[TASK] PtS2Se6Sn3 (No. 10): electron effective mass = 0.46 m0
[r²SCAN+rVV10] AgMgGaTe3 (Cm): mass-specific isochoric heat capacity at 298 K = 0.245 J/g·K
[r²SCAN+rVV10] H3LiZn (No. 11): ΔE_f = -0.2 eV per atom
[HSE06+BSE] magnesium orthogermanate (No. 36), cell parameters taken from Mg2SiO4: refractive index at 589 nm including excitonic effects = 1.862 [observed: unstrained Mg2GeO4 (Fd-3m): refractive index 1.769 (powder, at 589 nm, grain immersion in white light)]